Computed values

Formula; Symmetry; System; Theory; Remark; Result; experimental value
Ag1 Na1 Te1; Pnma; -; HSE; -; calculated least direct gap 1.20 eV; -
Ca1 In2 P2; R-3m; -; r²SCAN; -; energy of formation -0.78 eV/atom; -
Ba7 Cl3 H7 O2; R3m; gap: HSE06, wavelength: 589, thickness: 500; r2SCAN+rVV10 with independent particles and HSE06's gap, where absorption reaches 1 per μm; by direct transitions alone, 1.60 eV above the indirect gap; photon energy at which absorption reaches 1 per μm 2.65 eV; -
RbIO2F2; P21; -; r2SCAN+rVV10; -; energy of formation -1.59 eV/atom; RbIO2F2 (Pca21): formation enthalpy -875.3 kJ/mol (298 K, solution calorimetry)
Ta2VCo2Si3; Cmc21; -; GGA-PBE; -; energy of formation -0.61 eV/atom; -
beta-gallium selenide; P6_3/mmc; two-dimensional crystal, thickness of 3 layers; PET-MAD-S 1.6+D3(BJ) (machine-learned potential); -; cleavage energy 0.31 J/m2; -
cubic boron arsenide; -; +1.5% biaxial strain parallel to (001); GFN1-xTB (tight binding); -; volume 13.3 Å³/atom; unstrained BAs (F-43m): volume 13.63 Å³/atom (diffraction)
rock-salt tantalum carbide; Fm-3m; pressure: 2 GPa; GGA-PBEsol; -; "lattice constant a 4.430 Å; density 14.74 g/cm³; mean distance to the nearest neighbour 2.215 Å; shortest distance from Ta to its first shell of neighbours 2.215 Å; longest distance from Ta to its first shell of neighbours 2.215 Å; change in volume -0.571 %"; "TaC (cubic, Fm-3m) at ambient pressure: density 14.5 g/cm³ (293 K); TaC (fcc, Fm-3m) at ambient pressure: a = 4.46 Å"
Cl4 F3 In1 Sc2; P2/m; -; HSE; -; "bulk modulus in HSE06 22 GPa; shear modulus in HSE06 13 GPa; Young's modulus in HSE06 33 GPa"; -
(C4H8O2)(Cl2); C2/m; -; revPBE+D3; -; net moment 0.00 μB/atom; -
B1 magnesium selenide; -; sheared by +1.8% between the [110] and [001] axes; GGA-PBEsol; -; "mean electronic relative permittivity 6.711; long-wavelength refractive index (mean over directions) 2.591"; "unstrained MgSe (rock salt, Fm-3m): refractive index 2.44 (at 589 nm); unstrained MgSe (rock-salt, Fm-3m): electronic permittivity 5.95"
Ac1 Pt1; Cmcm; (010) facet; GGA-PBE; -; work function 2.38 eV; -
Pt2 Se6 Ti1; P-3m1; -1.2% biaxial strain parallel to (0001); GFN1-xTB (tight binding); -; "density of states within about 0.2 eV of the Fermi level 0.905 states/eV per atom; energy relative to the unstrained cell 1.688 meV/atom; mean in-plane stress, positive in tension -1.144 GPa"; -
BaAlGaO3F2; P-62c; -; PBE0@PBE; -; calculated smallest direct gap 6.829 eV; -
half-Heusler LiAlSi; -; +1% biaxial strain parallel to (110); GGA-PBEsol; without LO-TO splitting; top optical phonon 369 cm-1; -
Au3 Cs1; R-3; -; r²SCAN; -; net moment 0.00 μB/atom; -
CrVTe2I; Pnma; transition: Curie; PBE force theorem; -; "Curie-Weiss temperature by the force theorem 258 K; magnon bandwidth by the force theorem 78 meV; spin-wave stiffness by the force theorem 174 meV Å²"; -
Al1 Ga1 Sb2; I-42d; -; HSE; -; calculated band gap 1.40 eV; -
Al1 Bi1 Cl4 S1; I-4; -; r2SCAN+rVV10; -; "density 3.56 g/cm³; energy above competing phases 6 meV/atom; cohesive energy 3.50 eV/atom"; -
LaWMo3N5; Pmmm; -; r²SCAN; -; bulk modulus 248 GPa; -
Al4 Ca1 Ni2 Si3; P-3m1; (01-12) facet, NM calculation; r²SCAN; -; surface energy 1.04 J/m2; -
C in strained Al43Ga3In2N48 (ε = +2%); -; -; HSE (32% exact exchange); -; energy over the unstrained binaries 36 meV per cation; -
Ca1 Ir2 Si2; I4/mmm; -; r²SCAN; -; "lowest plasma frequency of any direction 4.21 eV; highest plasma frequency of any direction 5.19 eV; root-mean-square Fermi velocity 7.23 10⁵ m/s; resistivity times mean free path 17.3 10⁻¹⁶ Ω m²; resistivity times mean free path, along the best axis 13.9 10⁻¹⁶ Ω m²; resistivity times mean free path, along the worst axis 19.7 10⁻¹⁶ Ω m²"; -
SnAsI; P3m1; -; r2SCAN+rVV10 with independent particles and r2SCAN+rVV10's gap, where absorption reaches 1 per μm; -; photon energy at which absorption reaches 1 per μm 1.03 eV; -
Fe1 Rh3; I4/mmm; -; r²SCAN; -; energy of formation -0.10 eV/atom; -
K2S (potassium sulfide); Pnma; -; r2SCAN+rVV10; -; energy of formation -1.26 eV/atom; K2S (Fm-3m): formation enthalpy -91 kcal/mol (298 K)
Br2 Cl1 La2 N1; Ibam; -; HSE; -; calculated least direct gap 4.21 eV; -
cubic perovskite cesium calcium fluoride; -; -; r²SCAN; -; volume 18.5 Å³/atom; -
VPd3; Pm-3m; -; r²SCAN; -; "shear modulus 78 GPa; Young's modulus 205 GPa"; VPd3 (I4/mmm): shear modulus 75.5 GPa (ultrasonic sound velocities at 10 MHz)
Na1 Sn6 U1; Fm-3m; -; GGA-PBE; -; "largest atomic moment 2.01 μB; magnetisation 0.00 T; size of the spin polarisation at Fermi level 0.0 %; lead of parallel spins over the best other order -30 meV per magnetic atom"; -
B2 cobalt aluminide; -; uniaxial [001] strain of +2%; GGA-PBEsol; -; "density of states within about 0.2 eV of the Fermi level 0.421 states/eV per atom; Drude plasma energy (mean over directions) 4.033 eV; Drude plasma energy (in the basal plane) 3.900 eV; Drude plasma energy (along c) 4.286 eV; resistivity times mean free path, ρλ (mean over directions) 16.29 10⁻¹⁶ Ω m²; resistivity times mean free path, ρλ (in the basal plane) 18.98 10⁻¹⁶ Ω m²"; -
SrMgMnN2; P-3m1; -; r²SCAN; -; "largest atomic moment 3.46 μB; magnetisation 0.00 T; lead of parallel spins over the best other order -596 meV per magnetic atom"; -